We ran r2SCAN meta-GGA on SrCu4Al8 (I4/mmm) and found that its modulus of rigidity (G) is 72.6 GPa, its Young's modulus is 176 GPa, its Poisson's ratio ν is 0.21, its density is 4.59 g/cm³, its bulk modulus of elasticity is 100 GPa and its universal anisotropy is 0.01.
When Cu8Ga (I4/mmm) is calculated with r2SCAN meta-GGA, the modulus of rigidity (G) is 52 GPa and the Young's modulus is 141 GPa.
We ran r2SCAN meta-GGA on K2GeOS2 (Cmc21) and found that its modulus of rigidity (G) is 12 GPa and its Young's modulus is 31 GPa.
When FeCo3Ge (Cmcm) is calculated with r2SCAN meta-GGA, the modulus of rigidity (G) is 97 GPa.
We ran r2SCAN meta-GGA on ZrCu8In3 (R3m) and found that its modulus of rigidity (G) is 53.4 GPa, its Young's modulus is 141 GPa, its Poisson's ratio ν is 0.32, its density is 8.94 g/cm³, its bulk modulus of elasticity is 129 GPa and its universal anisotropy is 0.21.
We ran r2SCAN meta-GGA on Nb5PdPt4 (P4/mmm) and found that its modulus of rigidity (G) is 114 GPa, its Young's modulus is 294 GPa, its Poisson's ratio ν is 0.29, its density is 13.9 g/cm³, its bulk modulus of elasticity is 238 GPa and its universal anisotropy is 1.1.
When distorted inverse spinel LiCuVO4 is calculated with r2SCAN meta-GGA, the modulus of rigidity (G) is 52.2 GPa, the Young's modulus is 134 GPa, the Poisson's ratio ν is 0.28, the density is 4.34 g/cm³, the bulk modulus of elasticity is 91.1 GPa and the universal anisotropy is 1.1.
We ran r2SCAN meta-GGA on Na3Li2BaNbNiAs4 (P1) and found that its modulus of rigidity (G) is 20 GPa and its Young's modulus is 51 GPa.
When AlSiAsO5 (C2/c) is calculated with r2SCAN meta-GGA, the modulus of rigidity (G) is 49 GPa and the Young's modulus is 120 GPa.
When Y4TeSe5 (C2/m) is calculated with r2SCAN+rVV10, the modulus of rigidity (G) is 24.0 GPa, the Young's modulus is 60.4 GPa, the Poisson's ratio ν is 0.26, the density is 4.88 g/cm³, the bulk modulus of elasticity is 37.2 GPa and the universal anisotropy is 1.6.
When Cu8P (I4/mmm) is calculated with r2SCAN meta-GGA, the modulus of rigidity (G) is 48.7 GPa, the Young's modulus is 132 GPa, the Poisson's ratio ν is 0.36, the density is 8.60 g/cm³, the bulk modulus of elasticity is 158 GPa and the universal anisotropy is 1.4.
We ran r2SCAN+rVV10 on MgBe3Po2Te2 (P-4m2) and found that its modulus of rigidity (G) is 27 GPa and its Young's modulus is 69 GPa.
We ran r2SCAN+rVV10 on Li2BaSiTe4 (I-42m) and found that its modulus of rigidity (G) is 16 GPa and its Young's modulus is 40 GPa.
We ran r2SCAN meta-GGA on Y2ScZrP4 (P2/m) and found that its modulus of rigidity (G) is 73.7 GPa, its Young's modulus is 179 GPa, its Poisson's ratio ν is 0.22, its density is 4.42 g/cm³, its bulk modulus of elasticity is 106 GPa and its universal anisotropy is 0.45.
We ran r2SCAN meta-GGA on ZnAs2 (I4122) and found that its modulus of rigidity (G) is 32.7 GPa, its Young's modulus is 81.5 GPa, its Poisson's ratio ν is 0.25, its density is 5.55 g/cm³, its bulk modulus of elasticity is 53.5 GPa and its universal anisotropy is 1.8. When ZnAs2 (P21/c) is measured, the bulk modulus is 56 GPa. When ZnAs2 (orthorhombic) is measured, the density is 5.08 g/cm³.
When Ti11IrB24 (R-3m) is calculated with r2SCAN meta-GGA, the modulus of rigidity (G) is 237 GPa and the Young's modulus is 545 GPa.
We ran r2SCAN+U on GeVMoO6 (Pc) and found that its modulus of rigidity (G) is 122 GPa, its Young's modulus is 314 GPa, its Poisson's ratio ν is 0.28, its density is 5.69 g/cm³, its bulk modulus of elasticity is 242 GPa and its universal anisotropy is 0.99.
When Mg2Pt3In (Cmmm) is calculated with r2SCAN+rVV10, the modulus of rigidity (G) is 73 GPa and the Young's modulus is 191 GPa.
When SmMn2Si2 (I4/mmm) is calculated with r2SCAN meta-GGA, the modulus of rigidity (G) is 69 GPa and the Young's modulus is 166 GPa.
We ran r2SCAN meta-GGA on Ag3Sc3ZrS8 (R-3m) and found that its modulus of rigidity (G) is 14.1 GPa, its Young's modulus is 39.4 GPa, its Poisson's ratio ν is 0.40, its density is 4.33 g/cm³, its bulk modulus of elasticity is 64.1 GPa and its universal anisotropy is 24.
When MoMnB2 (Amm2) is calculated with r2SCAN meta-GGA, the modulus of rigidity (G) is 191 GPa, the Young's modulus is 460 GPa, the Poisson's ratio ν is 0.20, the density is 7.49 g/cm³, the bulk modulus of elasticity is 255 GPa and the universal anisotropy is 0.05.
When ZnGa5O8 (F-43m) is calculated with r2SCAN meta-GGA, the modulus of rigidity (G) is 70.8 GPa, the Young's modulus is 189 GPa, the Poisson's ratio ν is 0.33, the density is 6.06 g/cm³, the bulk modulus of elasticity is 189 GPa and the universal anisotropy is 0.24.
We ran r2SCAN meta-GGA on half-Heusler TiNiSn (F-43m) and found that its modulus of rigidity (G) is 76.5 GPa, its Young's modulus is 194 GPa, its Poisson's ratio ν is 0.26, its density is 7.27 g/cm³, its bulk modulus of elasticity is 137 GPa and its universal anisotropy is 0.02. Measurements on it find a shear modulus of 67.5 GPa (half-Heusler, isotropic polycrystal, printed as c44, RUS), a Young's modulus of 171.6 GPa (half-Heusler, polycrystal, RUS), a Poisson's ratio of 0.271 (half-Heusler, polycrystal, hot-pressed), a density of 7.14 g/cm³ (AgAsMg type, powder, X-ray density) and a bulk modulus of 124.9 GPa.
When TaPd3Au2 (Cmmm) is calculated with r2SCAN meta-GGA, the modulus of rigidity (G) is 69.6 GPa, the Young's modulus is 186 GPa, the Poisson's ratio ν is 0.34, the density is 15.5 g/cm³, the bulk modulus of elasticity is 192 GPa and the universal anisotropy is 0.42.
When AgSnNb2S4 (P-3m1) is calculated with r2SCAN meta-GGA, the modulus of rigidity (G) is 31.9 GPa, the Young's modulus is 84.9 GPa, the Poisson's ratio ν is 0.33, the density is 5.57 g/cm³, the bulk modulus of elasticity is 82.8 GPa and the universal anisotropy is 5.2.
We ran r2SCAN meta-GGA on CoGa2Se4 (I-4) and found that its modulus of rigidity (G) is 26.6 GPa, its Young's modulus is 66.4 GPa, its Poisson's ratio ν is 0.25, its density is 5.10 g/cm³, its bulk modulus of elasticity is 43.7 GPa and its universal anisotropy is 0.84.
When Mg2Ru7O18 (P-1) is calculated with r2SCAN meta-GGA, the modulus of rigidity (G) is 61.9 GPa, the Young's modulus is 159 GPa, the Poisson's ratio ν is 0.29, the density is 5.60 g/cm³, the bulk modulus of elasticity is 120 GPa and the universal anisotropy is 1.6.
When Hf3Ti2Al4 (C2/m) is calculated with r2SCAN meta-GGA, the modulus of rigidity (G) is 76.1 GPa, the Young's modulus is 188 GPa, the Poisson's ratio ν is 0.23, the density is 7.50 g/cm³, the bulk modulus of elasticity is 117 GPa and the universal anisotropy is 0.45.
When ordered W0.75Mo0.25SeS (P3m1) is calculated with r2SCAN+rVV10, the modulus of rigidity (G) is 40.0 GPa, the Young's modulus is 97.0 GPa, the Poisson's ratio ν is 0.21, the density is 7.81 g/cm³, the bulk modulus of elasticity is 40.3 GPa and the universal anisotropy is 5.2.
When Sc3CoRu2Sn3 (P-62m) is calculated with r2SCAN meta-GGA, the modulus of rigidity (G) is 52.6 GPa, the Young's modulus is 139 GPa, the Poisson's ratio ν is 0.32, the density is 7.67 g/cm³, the bulk modulus of elasticity is 126 GPa and the universal anisotropy is 0.26.
We ran r2SCAN meta-GGA on LaAuGa (P-6m2) and found that its modulus of rigidity (G) is 33.2 GPa, its Young's modulus is 87.5 GPa, its Poisson's ratio ν is 0.32, its density is 9.50 g/cm³, its bulk modulus of elasticity is 75.2 GPa and its universal anisotropy is 0.47.
When SrCa4Zn (P4/mmm) is calculated with r2SCAN meta-GGA, the modulus of rigidity (G) is 11.3 GPa, the Young's modulus is 28.4 GPa, the Poisson's ratio ν is 0.26, the density is 2.26 g/cm³, the bulk modulus of elasticity is 19.6 GPa and the universal anisotropy is 0.53.